GGA-PBEsol gives HgLi (space group Pm-3m, cubic) (on the lattice of LiPb) (remark: without LO-TO splitting) a highest-frequency Γ mode without LO–TO splitting of 175 cm⁻¹.
r²SCAN+rVV10 gives BPH2 (space group P3m1, trigonal) a computed minimum direct energy gap of 4.56 eV.
r²SCAN predicts that boron oxide (space group C2, monoclinic) has a ρ_calc of 0.34 g/cm3, an energy relative to the most stable decomposition products of 38 meV/atom and a cohesive energy per atom of 6.69 eV per atom. Experimentally, B2O3 (amorphous) has a density of 1.844 g/cm³ (298 K, glass, 18-25 C). Experimentally, B2O3 (phase not stated) has a cohesive energy of 6.467 eV per atom (heats of formation).
HSE gives alpha-germanium telluride (space group R3m, rhombohedral) a computed minimum direct energy gap of 0.96 eV.
HSE predicts that K2ZnGeS4 (space group I-4) has a computed energy gap of 3.6 eV.
r²SCAN gives AlN doped to 10^16.1 cm⁻³ with magnesium and grown at 1100 °C in 10^0 bar of hydrogen with the anion chemical potential a fraction 1 of the way from the anion-poor to the anion-rich limit (remark: hydrogen from H2 or its compound with the anion, whichever gives it the lower chemical potential) a Fermi level position at 300 K of 0.278 eV, an acceptor level above the valence band maximum of 0.309 eV and a log10 of the compensating charge density in cm⁻³ of 12.4.
PET-OMat-S (machine-learned potential) predicts that AlB2-type magnesium diboride has a lowest optical phonon frequency at Γ (imaginary shown as negative) of 325.7 cm⁻¹.
r²SCAN+U gives La2CuTiO6 (space group P2/m) a ρ_calc of 6.60 g/cm3 and an energy relative to the most stable decomposition products of 64 meV/atom.
HSE06, with the vacuum from r²SCAN+rVV10 predicts that a (110)-oriented bismuth zinc titanate surface (space group I4mm, tetragonal) has a surface HSE06 ionisation potential (IP) of 6.05 eV and a surface EA (HSE06) of 3.31 eV.
r²SCAN+U predicts that V6Zn2CdO12 (space group C2/c, monoclinic) has a largest atomic magnetic moment of 1.51 μ_B, a spontaneous magnetization of 0.00 T and an energy advantage of parallel spin alignment over the best alternative arrangement of -19 meV per magnetic atom.
GGA-PBEsol gives Nowotny–Juza lithium zinc phosphide (-0.75% uniaxial strain along [111]) a lowest optical phonon frequency at Γ (imaginary shown as negative) of 236.7 cm⁻¹, a mean κ_lat (T = 300 K) of 10.25 W/mK, a κL (⊥ c, 300 K) of 10.15 W/mK, a κph ∥ c at 300 K of 10.45 W/mK and an average lattice thermal conductivity of the isotopically pure crystal at 300 K of 10.47 W/mK.
r²SCAN gives Ti2MgO4 (space group P4_12_12, tetragonal) a largest atomic magnetic moment of 0.66 μ_B, a spontaneous magnetization of 0.00 T and an energy advantage of parallel spin alignment over the best alternative arrangement of -9.5 meV per magnetic atom.
DD-r²SCANH with spin-orbit coupling predicts that elpasolite InKRb2F6 has a lowest direct band-to-band transition energy minus band gap in DD-r2SCANH of 0.30 eV.
GGA-PBE predicts that iridium has a mean atomic volume of 15 A^3/atom. As measured, it has a volume of 14.15 Å³/atom (diffraction).
SevenNet-0 (machine-learned potential) gives Hf2Zr3O10 (space group C2/m) a lowest optical phonon frequency at Γ (imaginary shown as negative) of 92.93 cm⁻¹.
DFT-LDA gives Cd2MgTe3 (space group P3m1, trigonal) an enthalpy of formation of -0.5 eV per atom.
GGA-PBEsol predicts that Co2Y2La (space group C2/m, monoclinic) has a ρ_calc of 6.58 g/cm3 and a density of states at the Fermi level of 0.97 per eV per atom.
GGA-PBE predicts that IrBa (space group P4/nmm, tetragonal) has a mean atomic volume of 31 A^3/atom.
SevenNet-l3i5+D3(BJ) (machine-learned potential) predicts that lithium azide (space group R-3m, rhombohedral) has an enthalpy of formation of -0.3 eV per atom. As measured, LiN3 (C2/m) has a formation enthalpy of 10.8 kJ/mol (298 K).
GGA-PBEsol gives Ga2SbP (space group P-4m2) a Hill-averaged shear modulus GH of 38.40 GPa, an E_Hill of 96.13 GPa, a highest Γ-point phonon frequency of the simulation cell of 321.6 cm⁻¹, a ΔE_mix vs. F-43m GaSb and F-43m GaP of 72.14 meV/atom, a Voigt-Reuss-Hill Poisson ratio ν_VRH of 0.252 and a longitudinal sound velocity vl (polycrystalline) of 4.792 km s⁻¹.
PET-OMat-S (machine-learned potential) predicts that disilicon dinitride oxide (space group Cmc2_1, orthorhombic) (at 3 GPa) has a mean κ_lat (T = 300 K) of 69.50 W/mK and an average lattice thermal conductivity of the isotopically pure crystal at 300 K of 70.52 W/mK.
GGA-PBEsol gives zinc-blende BP (space group F-43m) (-3% biaxial strain in the (111) plane) a mean atomic volume of 11 A^3/atom. Experimentally, unstrained BP (F-43m) has a volume of 11.68 Å³/atom (diffraction).
r²SCAN predicts that MoNaTe2 (space group R-3m, rhombohedral) has a mean atomic volume of 27 A^3/atom.
r²SCAN+rVV10 predicts that RbBr5 (space group P4bm, tetragonal) has a net spin moment of 0.0 Bohr magnetons per atom.